Simulation summary

We ran r²SCAN on La4GaSnO in Cmcm and found that its states at Fermi level with spin-orbit coupling is 0.73 per eV per atom.
We ran r2SCAN+rVV10 with HSE06 band edges on I-4 Cu2ZnGeTe4(001) on Fm-3m LiF(100) and found that its valence offset (film less substrate) is 4.78 eV and its conduction offset (film less substrate) is -6.68 eV.
When In$_2$GaP$_3$ in I$\bar{4}$m2 is calculated with HSE, the calculated least direct gap is 1.65 eV and the calculated band gap with spin-orbit coupling is 1.62 eV.
When monoclinic zinc tungstate (on the r2SCAN structure) is calculated with G0W0 from PBE, the calculated least direct gap is 4.40 eV.
We ran r²SCAN on Ti$_4$Ta$_2$Si$_3$C$_3$ in C2/c and found that its mean Bader basin volume (Ti) is 9.0 Å³, its mean Bader basin volume (Ta) is 13.2 Å³, its mean Bader basin volume (Si) is 19.5 Å³ and its mean Bader basin volume (C) is 12.0 Å³.
When SrYAuS$_3$ in P2$_1$/m is calculated with r2SCAN + SOC, the valence spin splitting is 0.00 meV, the valence spin splitting coefficient α is 0.00 eV Å, the conduction spin splitting is 0.00 meV and the conduction spin splitting coefficient α is 0.00 eV Å.
We ran PET-MAD-S 1.6+D3(BJ) (machine-learned potential) on ordered In$_{0.2}$Ga$_{0.8}$N in R3m and found that its lowest optical phonon at the zone centre (negative if imaginary) is 67.57 cm⁻¹, its mean lattice thermal conductivity at 300 K is 80.86 W/(m K), its lattice thermal conductivity across the c axis at 300 K is 99.81 W/(m K), its lattice thermal conductivity along the c axis at 300 K is 42.95 W/(m K) and its mean lattice thermal conductivity at 300 K with a single isotope of each element is 93.23 W/(m K). In the lab, In0.2Ga0.8N (alloy, P63mc) shows a thermal conductivity of 4.7 W/(m K) (film, doped, 125 nm, along c, 295 K, time-domain thermoreflectance).
We ran r²SCAN on NbPd$_2$Cu in I4/mmm and found that its shear modulus is 69.1 GPa, its Young's modulus is 186 GPa, its Poisson ratio is 0.35, its density is 10.5 g/cm³ and its hydrostatic bulk modulus is 204 GPa.
When ordered In$_{0.375}$Ga$_{0.625}$ in P4/mmm is calculated with r²SCAN, the permittivity at 633 nm (ε1) is -52 and the permittivity at 633 nm (ε2) is 14.
We ran GAM on HfRhNiCu in Pmmm and found that its formation energy is -0.5 eV per atom.
When Sr$_2$Cu(BO$_3$)$_2$ in P2$_1$/c is calculated with r2SCAN and HSE06, the electronic permittivity is 3.05, the ionic permittivity is 4.79, the refractive index is 1.75, the birefringence is 0.085, the reflectance below the gap is 0.074 and the electronic polarisability is 13.1 Å³ per formula unit.
We ran r2SCAN+rVV10 on non-crystalline hafnium niobium titanium lanthanum oxide (Hf$_{0.3}$Nb$_{0.27}$Ti$_{0.23}$La$_{0.2}$O$_{2.035}$) (remark: a learned potential made the glass) and found that its mean Born charge (Hf) is 5.15 e, its mean Born charge (La) is 4.44 e, its mean Born charge (Nb) is 5.69 e, its mean Born charge (O) is -2.47 e and its mean Born charge (Ti) is 4.60 e.